Computed values

With hybrid DFT (HSE06), we obtain for the (011̄) facet of K₂PbO₂ (P1̄) (terminated by 2 K, with K₂PbO₃ beneath, from the bulk band edges) a CBM depth below vacuum of 1.18 eV.
Calculations on Zr₄SnC₂Bi (P6̄m2) with DFT (r2SCAN) yield a volume-normalized absorption cross section of a small nanosphere in water (400–700 nm) of 16 μm²/μm³ and a volume-normalized absorption cross section of a small nanosphere in water (700–1350 nm) of 6.3 μm²/μm³.
With DFT (r2SCAN), we obtain for Rb₂NiO₂ (I4/mmm) a volume per atom of 22.6 Å³ per atom. Experiment gives it a volume of 22.82 Å³/atom (diffraction).
With DFT (r2SCAN), we obtain for LaRh₃B₂ (P6/mmm) an electron–phonon mass-enhancement parameter λ of 0.83, a relative contribution of the three lowest phonon branches to λ of 47 %, a superconducting transition temperature of 6.1 K, an anisotropic superconducting transition temperature of 7.4 K, a superconducting transition temperature from the McMillan formula of 6.9 K and an Allen–Dynes T_c of 7.3 K. Measurements on LaRh3B2 (P6/mmm) find an electron–phonon coupling constant of 0.43 (hexagonal kagome-layered structure, by McMillan's formula, heat capacity with McMillan formula) and a superconducting temperature of 2.82 K (CaCu5 type).
With DFT (r2SCAN), we obtain for pyrochlore Ca₂Os₂O₇ an E_above_hull of 8 meV atom⁻¹, a cohesive energy per atom of 5.67 eV/atom, a theoretical density of 7.07 g/cm³ and a formation energy per atom including spin-orbit coupling of -2.016 eV/atom.
With r2SCAN+rVV10, we obtain for Rb₂USe₃S (Immm) a S quadrupolar coupling magnitude of 3.65 MHz and a highest ν_NQR(S) of 1.88 MHz.
With HSE06+BSE, we obtain for MgO (+3.6% (110) biaxial strain) a refractive index n at 589 nm with electron-hole interaction of 1.880. Experimentally, unstrained MgO (Fm-3m) has a refractive index of 1.74 (mean index).
Calculations on Pt₂Cu₅ (C2/c) with DFT (r2SCAN) yield a formation enthalpy of -0.12 eV/atom.
Calculations on CsMn₄As₃ (P4/mmm) with DFT (r2SCAN) yield a magnetization M of 0.00 Bohr magnetons per atom.
With r2SCAN+rVV10, we obtain for La₄Y₃MgTe₈ (R3̄m) a La 5d projected DOS at the Fermi level (states/eV per La atom) of 1.21, a La 4f projected DOS at the Fermi level (states/eV per La atom) of 0.22, an Y 4d projected DOS at the Fermi level (states/eV per Y atom) of 0.88, a Te 5s projected DOS at the Fermi level (states/eV per Te atom) of 0.009 and a Te 5p projected DOS at the Fermi level (states/eV per Te atom) of 0.076.
With DFT (r2SCAN), we obtain for Hf₂TiPd₄Sb₄ (I4̄2m) a n (E ⊥ c) of 4.282 and a n (E ∥ c) of 4.183.
Calculations on RbSn₂Sb₂ (R3̄m) with r2SCAN+rVV10 yield a calculated bandgap of 0.00 eV.
With r2SCAN+rVV10, we obtain for Tm₅Sb₃ (Pnma) a number of electrons outside the atoms per formula unit of 0.16.
Calculations on Sb on the Al site in ordered Ga₀.₅Al₀.₅Sb (R3m) with r2SCAN+rVV10 with HSE06 band edges yield a PL band width W(300 K) for electron capture by the +2 state of 0.19 eV.
Calculations on ZnVP₂S₆ (C2) with r2SCAN+rVV10 yield a volume per atom of 19.7 Å³ per atom.
With DFT (r2SCAN), we obtain for Ba₆PdAg (P3̄1c) a theoretical density of 4.02 g/cm³.
Calculations on Sr7H12Br2 (P-6) (at 300 K) with DFT (r2SCAN) yield a κ_ph of 4.2 W m⁻¹ K⁻¹, an isotope-pure lattice thermal conductivity (LTC) of 4.3 W m⁻¹ K⁻¹, a polycrystalline lattice thermal conductivity (100 nm grain size) of 3.0 W m⁻¹ K⁻¹, a thermal diffusivity of the lattice of 2.8 mm²/s, a heat capacity at constant volume (C_v) of 1.52 MJ/(m³ K) and an anharmonic phonon line width in % of frequency (heat-capacity-weighted average) of 2.5.
With r2SCAN+rVV10, we obtain for amorphous Si58B42 oxynitride with 36% N (remark: a learned potential made the glass) a k_min(300 K) in the Cahill-Pohl model of 1.2 W m⁻¹ K⁻¹, a κ_min (Cahill-Pohl, high-T limit) of 1.5 W m⁻¹ K⁻¹, a longitudinal wave velocity of 6.76 km s⁻¹ and a shear sound velocity of 3.92 km s⁻¹.
Calculations on AlN (R3m) with hybrid DFT (HSE06) yield a calculated direct gap E_g,dir of 5.577 eV. Experiment gives AlN (F-43m) a smallest direct gap of 5.93 eV (film, spectroscopic ellipsometry).
With PET-OMat-S (machine-learned potential), we obtain for ceria (CeO₂) (Fm3̄m) (-1.6% (001) biaxial strain) an energy relative to the unstrained structure of 8.398 meV atom⁻¹ and an average of the two in-plane principal stresses (tension taken as positive) of -6.265 GPa.
Calculations on KSnVTe₄ (Pm) with r2SCAN+rVV10 yield a V_zz at the K nucleus of -1.53 ×10²¹ V/m², a (V_xx − V_yy)/V_zz at the K site of 0.70, a K quadrupolar coupling magnitude of 2.23 MHz, a highest ν_NQR(K) of 1.20 MHz, a V_zz at the Sn nucleus of -0.74 ×10²¹ V/m² and a (V_xx − V_yy)/V_zz at the Sn site of 0.29.
With DFT (r2SCAN), we obtain for ordered Si₀.₂₅Ge₀.₇₅ (P3m1) (+3% equibiaxial strain in (0001), other strain components zero) (remark: doubtful: the gap is so narrow that the bands may be crossed or inverted) a calculated bandgap of 0.05 eV.
Calculations on conduction-band electrons in ZnGa₃ON₃ (P1) with HSE06+SOC yield a thermopower S with 1e+18 carriers/cm³ at 300 K of -295 μV/K, a thermopower S with 1e+19 carriers/cm³ at 300 K of -122 μV/K and a thermopower S with 1e+20 carriers/cm³ at 300 K of -32 μV/K.
Calculations on Cl at the O position next to Li at the Ga position in β-Ga₂O₃ with PBE0 (remark: the host may rearrange around Cl_O–Li_Ga(+2)) yield a (2+/+) level relative to the valence band maximum of 1.03 eV.